When PuCoBaS3 (space group #63) is calculated with r2SCAN meta-GGA, the ⟨V_Bader⟩(Ba) is 26.5 Å³, the ⟨V_Bader⟩(Co) is 13.4 Å³, the ⟨V_Bader⟩(Pu) is 19.8 Å³ and the ⟨V_Bader⟩(S) is 27.8 Å³.
We ran r2SCAN shifted to the HSE06 gap with spin–orbit coupling on InBiSe (space group #62) and found that its long-wavelength limit of the optical refractive index n∞ is 3.85, its electronic dielectric constant is 14.8, its n at 589 nm is 3.82, its optical anisotropy Δn in the long-wavelength limit is 0.703, its birefringence (λ = 589 nm) is 0.724 and its direct absorption edge (α = 1 μm⁻¹) is 0.71 eV.
We ran WC on Pt4Mg2B (space group #65) and found that its N(E) within ~0.2 eV of EF is 0.301 states/eV per atom.
We ran r2SCAN+rVV10 on cubic Fe(100) on cubic CdTe(100) (remark: this method failed a lab check: work of separation) and found that its work of separation W_sep is 1.72 J m-2.
We ran r2SCAN+rVV10 on CaBr2·4H2O (space group P-1) and found that its bulk/shear modulus ratio is 2.11, its longitudinal sound velocity is 4.10 km/s, its shear wave velocity is 2.21 km/s, its Debye velocity is 2.47 km/s, its θD is 327 K and its κph,min is 0.94 W/mK.
When Co0.45Y0.18Fe0.1B0.27 amorphous alloy is calculated with r2SCAN meta-GGA (remark: a learned potential made the glass), the mass per unit volume is 6.700 g/cc and the energy of formation ΔEf is -0.119 eV atom⁻¹.
When TeSeBr (space group P-1) is calculated with HSE06 hybrid DFT, the calculated min. direct gap is 0.56 eV.
We ran r2SCAN+U on Cu2Fe5P6O24 (space group #2) and found that its occupation n_2p per O atom is 5.1 and its barycentre of the filled part of the O 2p band referenced to the valence band edge Ev is -4.54 eV.
We ran r2SCAN meta-GGA on RhMoTi2 (space group #123) and found that its bulk modulus B is 198 GPa.
We ran r2SCAN meta-GGA on Ca3SbBO3 (space group #194) (300 K) and found that its frequency at which the normalised accumulated lattice thermal conductivity for 100 nm crystallites reaches 50% is 72 1/cm and its frequency at which the normalised accumulated lattice thermal conductivity for 100 nm crystallites reaches 90% is 197 1/cm.
When RaCu2O2 (space group I41/amd) is calculated with HSE06 hybrid DFT, the lattice thermal conductivity (LTC) along the highest-LTC direction, HSE06-BTE, 300 K is 3.55 W/mK.
When Ba4P2S (space group #227) is calculated with HSE06 hybrid DFT, the calculated min. direct gap is 1.76 eV and the calculated band gap with SOC is 1.74 eV.
When Ca3Ce2UAs6 (space group C2/m) is calculated with HSE06 hybrid DFT, the calculated band-gap energy is 0.00 eV.
We ran r2SCAN meta-GGA on TaGeSb (space group #129) and found that its intrinsic resistivity at 300 K is 47.3 μΩ·cm.
We ran r2SCAN meta-GGA on GaTi10Sb5 (space group #97) and found that its minimum gallium–antimony bond distance d_min is 2.64 Å, its nearest-neighbour Ti–Ti distance is 2.64 Å, its minimum titanium–antimony bond distance d_min is 2.76 Å and its minimum titanium–gallium bond distance d_min is 2.77 Å.
We ran r2SCAN with spin–orbit coupling on holes in Ag2MgSnS4 (space group I-4) (remark: The undoped crystal's own electrons and holes change the coefficient by 10 μV/K or more up to 10¹⁸ per cm³ at 900 K, and the second set's often at heavier doping and lower temperature too. Those values hang on the gap, and on giving electrons and holes the same relaxation time. r2SCAN usually makes a gap too narrow. HSE06 gives these bands a gap of 1.94 eV) and found that its maximum power factor per unit relaxation time (PF/τ) at room temperature is 11 ×10¹⁰ W/(m K² s), its maximum power factor per unit relaxation time (PF/τ) at 600 K is 28 ×10¹⁰ W/(m K² s) and its maximum power factor per unit relaxation time (PF/τ) at 900 K is 40 ×10¹⁰ W/(m K² s).
When TaEuNaKO5 (space group #129) is calculated with r2SCAN and HSE06, the electronic dielectric constant is 3.22, the ε_ionic is 9.02, the index of refraction (n) is 1.79, the refractive index anisotropy (Δn) is 0.059, the below-gap reflectance is 0.081 and the electronic polarizability is 13.5 Å³ per formula unit.
When TlCaCl3 (space group Cmcm) is calculated with a hybrid's calculation of manganese's light (HSE06 ΔSCF on r2SCAN+U's structure, scaled to measurement), the Mn²⁺ photoluminescence (PL) energy is 2.091 eV.
When Ga2Cu2ZrHf (space group #164) (superlattice, 1/1 stacking) is calculated with MACE-MPA-0 (machine-learned potential), the bulk modulus B is 115 GPa.
We ran r2SCAN meta-GGA on Bi2ZnO4 (space group P42/mbc) and found that its hull distance is 49 meV atom⁻¹, its cohesive energy Ec is 3.82 eV atom⁻¹, its crystal density is 8.03 g/cc and its heat of formation with spin-orbit effects included is -1.230 eV atom⁻¹.
We ran AM05 on GaAgMg2Te4 (space group #121) (+4.5% [001] uniaxial strain, lateral dimensions fixed) and found that its lowest zone-center optical phonon frequency (negative if imaginary) is 42.37 1/cm.
When KHgS3C3N3 (space group #11) is calculated with HSE06 hybrid DFT, the calculated min. direct gap is 3.18 eV, the calculated band gap with SOC is 3.09 eV and the calculated smallest same-k valence-to-conduction gap with SOC is 3.18 eV.
We ran r2SCAN+U on AlNiTeO6 (space group #102) and found that its occupation n_5p per Te atom is 1.3, its barycentre of the filled part of the Te 5p band referenced to the valence band edge Ev is -6.05 eV, its occupation n_2p per O atom is 5.0 and its barycentre of the filled part of the O 2p band referenced to the valence band edge Ev is -3.22 eV.
We ran r2SCAN meta-GGA on PbTl2Br4 (space group #12) and found that its hole eff. mass (directional harmonic avg.) is 0.474 mₑ.